First-principles data

At the DFT-PBEsol level, ZnTe in P63mc, no. 186 (remark: doubtful) shows a static relative permittivity of 11.4. In experiments on ZnTe (zincblende), the static permittivity is 10.1 (unclamped).
At the DFT (r2SCAN) level, Hf2TiO6 in P42/mnm shows a static relative permittivity of 49.5.
At the DFT (r2SCAN) level, BiInO2S in P4mm, no. 99 shows a static relative permittivity of 53.8.
According to r²SCAN0, HfB2O5 in P21/c, no. 14 has a static relative permittivity of 10.2.
At the DFT (r2SCAN) level, Mg3Nb2O8 in Cmce, no. 64 shows a static relative permittivity of 8.5.
According to r²SCAN+U and HSE06, MnGe(SO4)3 in R3c has a static relative permittivity of 6.6.
At the DFT (r2SCAN) level, Na2WO4 in Fd-3m shows a static relative permittivity of 5.6. When Na2WO4 (Fd-3m) is measured, the static permittivity is 5.8 (ceramic, microwave frequency, cold sintered, over 92% dense).
At the DFT (r2SCAN) level, CsKAg2O4 in C2, no. 5 (-1% biaxial strain in the (001) plane) shows a static relative permittivity of 6.6.
According to r²SCAN+rVV10, InGeSiP in Cc has a static relative permittivity of 15.3.
At the DFT (r2SCAN) level, La2Hf2O5S2 in I4/mmm, no. 139 shows a static relative permittivity of 15.1.
At the PBE0 level, ZrSe3 in P21/m, no. 11 shows a static relative permittivity of 10.1.
According to DFT (r2SCAN), KBS2O8 in P4/ncc, no. 130 has a static relative permittivity of 5.1.
At the DFT (r2SCAN) level, Ba2ZnSi2O7 in C2/c, no. 15 shows a static relative permittivity of 9.0. In the lab, it shows a static permittivity of 8.09 (polycrystal, microwave measurement at 12.5 GHz).
According to r²SCAN+U and HSE06, SrCrF5 in C2/c, no. 15 has a static relative permittivity of 5.3.
At the DFT-PBEsol level, Ba2CaZn3O3S3 in R3, no. 146 shows a static relative permittivity of 12.1.
According to DFT (r2SCAN), K4Ba4As3P in P-43m, no. 215 has a static relative permittivity of 9.7.